First-principles data

crystal  symmetry  case  functional  remark  result  experiment
SnInRh2  I4/mmm, #139  -  WC  -  lowest optical phonon at the zone centre (negative if imaginary) 83.68 cm⁻¹  -
SnCu2S3  Imm2, #44  external pressure of 12 GPa  PBEsol  -  lowest optical phonon at the zone centre (negative if imaginary) 40.87 cm⁻¹  -
rock-salt PbSe  Fm-3m  -1.2% uniaxial strain along [111]  PET-OMAD-S (machine-learned potential)  -  lowest optical phonon at the zone centre (negative if imaginary) 48.86 cm⁻¹  -
MgAlGaSnAs4  I-4  at 1 GPa  N12  -  lowest optical phonon at the zone centre (negative if imaginary) 72.13 cm⁻¹  -
MnVCaP2  I-4m2, #119  -  PET-OMat-S (machine-learned potential)  -  lowest optical phonon at the zone centre (negative if imaginary) 139.6 cm⁻¹  -
SnAuAs  R3m, #160  -  PET-MAD-S 1.6+D3(BJ) (machine-learned potential)  -  lowest optical phonon at the zone centre (negative if imaginary) 60.49 cm⁻¹  -
InCuGe2O6  R3, #146  -  MACE-MPA-0 (machine-learned potential)  -  lowest optical phonon at the zone centre (negative if imaginary) 86.70 cm⁻¹  -
Al2Sc2InYN6  Cm, #8  shear strain of +1.5% between the [001] and [010] directions  PBEsol  -  lowest optical phonon at the zone centre (negative if imaginary) 131.9 cm⁻¹; mean electronic relative permittivity 8.560; long-wavelength refractive index (mean over directions) 2.926  -
Bi2MgSrCs2  P-4m2, #115  -  PBEsol  -  lowest optical phonon at the zone centre (negative if imaginary) 39.42 cm⁻¹  -
Ga2Al3CoNb3  P-62m, #189  -  MACE-MPA-0 (machine-learned potential)  -  lowest optical phonon at the zone centre (negative if imaginary) 118.2 cm⁻¹  -
delafossite AlCuO2  R-3m, #166  uniaxial strain ∥ [0001]: +2%  r2SCAN  -  lowest optical phonon at the zone centre (negative if imaginary) 155.7 cm⁻¹; mean lattice thermal conductivity at 300 K 61.48 W/(m K); lattice thermal conductivity across the c axis at 300 K 56.63 W/(m K); lattice thermal conductivity along the c axis at 300 K 71.19 W/(m K); mean lattice thermal conductivity at 300 K with a single isotope of each element 62.25 W/(m K)  unstrained AlCuO2 (delafossite, R-3m): thermal conductivity = 3.5 W/(m K) (298 K), thermal conductivity = 3.5 W/(m K) (298 K, bulk material)
VSrF6  R-3m, #166  keeping the BaVF6 lattice  PBEsol  -  lowest optical phonon at the zone centre (negative if imaginary) -43.78 cm⁻¹  -
Hg2Cu2MgSr  P-3m1, #164  -  r2SCAN  -  lowest optical phonon at the zone centre (negative if imaginary) 50.60 cm⁻¹  -
GaBaP2O8  C2/m, #12  -  MACE-MPA-0 (machine-learned potential)  -  lowest optical phonon at the zone centre (negative if imaginary) 63.68 cm⁻¹  -
SiSe2F5  C2/m, #12  -  r2SCAN+D3(BJ)  -  lowest optical phonon at the zone centre (negative if imaginary) 49.39 cm⁻¹  -
AgHS  Aem2, #39  +1.5% isotropic strain within the (100) plane  LDA  doubtful: it relaxed to a cell whose proportions differ from the given one's by over 8%  lowest optical phonon at the zone centre (negative if imaginary) 51.34 cm⁻¹  -
AuTi3N  Pm-3m, #221  +1% isotropic strain within the (001) plane  HISS  doubtful: the cells may be in different spin or electronic states, so their differences needn't come from the stated change  lowest optical phonon at the zone centre (negative if imaginary) 137.7 cm⁻¹  -
Y3InN  Pm-3m  -  PBEsol  -  lowest optical phonon at the zone centre (negative if imaginary) 114.0 cm⁻¹; electron-phonon coupling constant λ 0.197; electrons' mean free path at 300 K 10.69 nm  -
GaIn2Co6Sc3  C2/m, #12  -  PET-OMat-S (machine-learned potential)  -  lowest optical phonon at the zone centre (negative if imaginary) 88.35 cm⁻¹  -
Rb3BAs2  C2/c, #15  shear strain of +1.8% between the [001] and [010] directions  PBEsol  -  lowest optical phonon at the zone centre (negative if imaginary) 43.24 cm⁻¹; mean electronic relative permittivity 4.780; long-wavelength refractive index (mean over directions) 2.186  -
Ge2STeSe2  Cm  on the lattice of Si2STeSe2  HSE06+D3(BJ)  -  lowest optical phonon at the zone centre (negative if imaginary) 65.55 cm⁻¹  -
ZnO  -  -  PBEsol  -  lowest optical phonon at the zone centre (negative if imaginary) 88.53 cm⁻¹; mean lattice thermal conductivity at 300 K 47.63 W/(m K); lattice thermal conductivity across the c axis at 300 K 45.83 W/(m K); lattice thermal conductivity along the c axis at 300 K 51.23 W/(m K); mean lattice thermal conductivity at 300 K with a single isotope of each element 52.79 W/(m K)  thermal conductivity = 0.6 W/(cm K), thermal conductivity = 60 W/(m K) (wurtzite, in the basal plane), thermal conductivity = 55 W/(m K) (along c, 295 K, time-domain thermoreflectance)
Cu3Ag5  P4/mmm, #123  uniaxial strain ∥ [110]: +0.75%  EAM (force field)  -  lowest optical phonon at the zone centre (negative if imaginary) 51.58 cm⁻¹  -
ceria (CeO2)  Fm-3m, #225  +2% isotropic strain within the (001) plane  r2SCAN  -  lowest optical phonon at the zone centre (negative if imaginary) 246.0 cm⁻¹; mean lattice thermal conductivity at 300 K 9.503 W/(m K); lattice thermal conductivity across the c axis at 300 K 9.336 W/(m K); lattice thermal conductivity along the c axis at 300 K 9.838 W/(m K); mean lattice thermal conductivity at 300 K with a single isotope of each element 9.512 W/(m K)  unstrained CeO2 (Fm-3m): thermal conductivity = 12 W/(m K) (ceramic, 300 K), thermal conductivity = 11.7 W/(m K) (320 K, sample density 6.20 g/cm3), thermal conductivity = 11.5 W/(m K) (ceramic, 311 K, not fully dense, bulk density 6.20 g/cm3, high vacuum apparatus)